crystal & space group & case & experimental value & functional & remark & result \\
\hline
AlSc2Si & Amm2 & - & - & DFT (r2SCAN) & - & permittivity at 633 nm (ε1) 2.0; permittivity at 633 nm (ε2) 17 \\
SrPd2GaAl & I-4m2 & - & - & DFT (r2SCAN) & - & volume 20 Å³/atom \\
Al4Ir2RhTi & R-3m & - & - & DFT (r2SCAN) & not the ground state & density of states within about 0.2 eV of the Fermi level 0.481 states/eV per atom; spin polarisation near the Fermi level 72.30 %; largest spin moment on one atom 1.185 μB \\
BaAuSF & Cmme & Au vacancy, in the growth that favours it most & - & r²SCAN with HSE06 band edges & - & formation energy with Fermi level at valence band top (charge +1) 1.62 eV; formation energy with Fermi level at valence band top (charge 0) 0.92 eV; formation energy with Fermi level at valence band top (charge -1) 0.97 eV \\
CeHg4LaMg2 & R-3m & - & - & DFT (r2SCAN) & - & sizes of spin moments (with spin-orbit coupling, Ce) 0.98 μB \\
NaClO3 & P213 & - & volume = 14.12 Å³/atom (diffraction) & MS2 & - & volume 14 Å³/atom \\
LiO6PaU & Pbcn & - & - & hybrid DFT (HSE06) & - & volume 12 Å³/atom \\
CsMgS3Sb & P21/m & - & - & hybrid DFT (HSE06) & - & theoretical band gap 2.3 eV \\
B4NbV & Pmmm & SL with (m, n) = (1, 1) & - & DFT (r2SCAN) & - & phonon-limited resistivity at 300 K 17 μΩ cm \\
Al4AuGe2Sr & R-3m & - & - & DFT (r2SCAN) & metallic, and in good metals electrons carry most of the heat & bulk over shear modulus 1.63; longitudinal sound speed 5.06 km/s; transverse sound speed 2.94 km/s; mean sound speed 3.26 km/s; Debye temperature 351 K; minimum lattice thermal conductivity 0.79 W/(m K) \\
InAl5P3Sb3 & P3m1 & - & - & DFT (r2SCAN) & - & formation energy -0.4 eV/atom \\
AgGaO4Pt & Imma & (001) surface, top layer half a layer of Ga, then 2 O, from the bulk band edges & - & hybrid DFT (HSE06) & - & surface electron affinity 3.2 eV \\
Mg2PPd8 & P4/mmm & (001) surface & - & DFT (r2SCAN) & - & surface energy 1.5 J/m2 \\
Al2SSe2 & Imm2 & - & - & PET-OMAD-S+D3(BJ) (machine-learned potential) & without LO-TO splitting & highest zone-center phonon frequency 488 cm-1 \\
CrLaO8P2 & P-3 & 300 K & - & r²SCAN+U & - & lattice thermal conductivity (a) 2.7 W/(m K); lattice thermal conductivity (b) 2.7 W/(m K); lattice thermal conductivity (c) 2.3 W/(m K) \\
HPaS2 & R3m & - & - & r²SCAN+rVV10 & - & layer electron affinity 5.50 eV; layer thickness between outermost nuclei 3.27 Å; layer strain when freed 0.0 %; layer spacing in the crystal 6.27 Å; shortest contact between layers 3.71 Å \\
La2LuO9Y3 & P3m1 & - & - & SevenNet-l3i5 (machine-learned potential) & without LO-TO splitting & highest zone-center phonon frequency 579 cm-1 \\
BaCdLaSrTe4 & P2/m & - & - & DFT (r2SCAN) & - & lattice constant a 8.051 Å; lattice constant b 4.651 Å; lattice constant c 8.252 Å; density 5.622 g/cm³; mean distance to the nearest neighbour 3.242 Å \\
AgCa2FeN & P4/mmm & - & - & DFT (r2SCAN) & - & plasma frequency 2.91 eV; rms Fermi velocity 2.76 ×10⁵ m/s; resistivity times mean free path 18.6 ×10⁻¹⁶ Ω m²; lowest plasma frequency 2.52 eV; highest plasma frequency 3.57 eV; resistivity times mean free path along best axis 16.1 ×10⁻¹⁶ Ω m² \\
CeLiNi4 & F-43m & - & - & DFT (r2SCAN) & - & states at the Fermi level 1.26 per eV per atom \\
AlTa2 & I4/mmm & - & - & hybrid DFT (HSE06) & - & volume 17 Å³/atom \\
low quartz (silica) & - & - & - & DFT (r2SCAN) & - & largest longitudinal e 0.17 C/m²; largest longitudinal d 2.4 pC/N; largest shear d 4.8 pC/N; size of hydrostatic d 0.0 pC/N; largest longitudinal g 59.5 mV m/N; largest thickness coupling k2 0.9 % \\
orthorhombic CuTe(001) on top of α-GaGeTe(0001) & - & - & - & r²SCAN+rVV10 & - & shortest distance across 3.85 Å; interface dipole -0.03 eV \\
NiRu2W3 & P4/mmm & - & - & hybrid DFT (HSE06) & - & lowest optical phonon at the zone centre (negative if imaginary) 81.68 cm⁻¹ \\